First-principles data

* Fe2Mo3O12 (space group P-1): HSE06 hybrid DFT calculated least direct gap 3.65 eV
* Cs2ThS3 (space group C2/m): HSE06 hybrid DFT calculated least direct gap 3.87 eV, calculated band gap with spin-orbit coupling 3.61 eV, calculated least direct gap with spin-orbit coupling 3.85 eV
* C3HClS3 (space group P2_1/c): r2SCAN+rVV10 calculated least direct gap 2.37 eV
* Sr3CoTaO7 (space group Fmm2): r2SCAN+U calculated least direct gap 1.29 eV, calculated band gap with spin-orbit coupling 0.98 eV
* BaCuScS3 (space group Cmcm): HSE06 hybrid DFT calculated least direct gap 1.99 eV; vs measured: optical gap 2.06 eV (at an unstated temperature, by diffuse reflectance, on a powder)
* LiBiGe3Te5 (space group R3m): r2SCAN+rVV10 calculated least direct gap 1.00 eV, calculated band gap with spin-orbit coupling 0.20 eV
* Ba3ThSe7 (space group Imm2), on the r2SCAN+rVV10 structure: mTASK calculated least direct gap 1.86 eV
* BaAgAsSe3 (space group C2/m): r2SCAN+rVV10 calculated least direct gap 1.05 eV
* Ca4Bi2O9 (space group P-3c1): GW (G0W0@r2SCAN) calculated least direct gap 3.66 eV, quasiparticle weight at valence top 0.73, quasiparticle weight at conduction bottom 0.79, calculated band gap with spin-orbit coupling 3.62 eV, calculated least direct gap with spin-orbit coupling 3.69 eV
* AlHCl4 (space group C2/c): HSE06 hybrid DFT calculated least direct gap 6.76 eV, calculated band gap with spin-orbit coupling 6.75 eV
* Sr2CuO2Br (space group R-3m): r2SCAN+U+rVV10 calculated least direct gap 3.38 eV
* Tl2AcSbTe4 (space group P2/m): HSE06 hybrid DFT calculated least direct gap 1.15 eV, calculated band gap with spin-orbit coupling 0.07 eV, calculated least direct gap with spin-orbit coupling 0.80 eV
* NiMoO(PO4)2 (space group Pnma): HSE06 hybrid DFT calculated least direct gap 2.42 eV
* Rb2BaCd2Se4 (space group C2/m): HSE06 hybrid DFT calculated least direct gap 2.19 eV, calculated band gap with spin-orbit coupling 2.11 eV
* Ag2TeSe2S (space group Cmc2_1): HSE06 hybrid DFT calculated least direct gap 2.06 eV, calculated band gap with spin-orbit coupling 1.87 eV, calculated least direct gap with spin-orbit coupling 1.95 eV
* MnV2O6 (space group C2/m): HSE06 hybrid DFT calculated least direct gap 2.58 eV; vs measured: smallest direct gap 1.44 eV (powder, diffuse reflectance)
* Ba2ErCu3O6 (space group P4/mmm): r2SCAN meta-GGA (remark: 4f levels left out) calculated least direct gap 0.65 eV
* YCrO4 (space group I4_1/a): HSE06 hybrid DFT calculated least direct gap 2.61 eV
* tetragonal CsAuBr3 perovskite (space group I4/mmm): PBE0 calculated least direct gap 2.23 eV; vs measured: optical gap 1.6 eV (distorted perovskite, optical reflectivity)
* Rb2Lu2(Te4O10)(TeO3)2 (space group P-1): r2SCAN meta-GGA calculated least direct gap 3.67 eV, calculated band gap with spin-orbit coupling 3.59 eV
* Cs3La3US8 (space group R-3m): r2SCAN+rVV10 calculated least direct gap 0.73 eV, calculated band gap with spin-orbit coupling 0.52 eV
* LaNpF6 (space group Imm2): HSE06 hybrid DFT calculated least direct gap 4.12 eV
* RbClO3 (space group R3m): HSEsol calculated least direct gap 6.99 eV
* Ca3Bi2Te6 (space group R-3m): GW (G0W0@r2SCAN) calculated least direct gap 1.47 eV, quasiparticle weight at valence top 0.76, quasiparticle weight at conduction bottom 0.78, calculated band gap with spin-orbit coupling 0.46 eV, calculated least direct gap with spin-orbit coupling 0.46 eV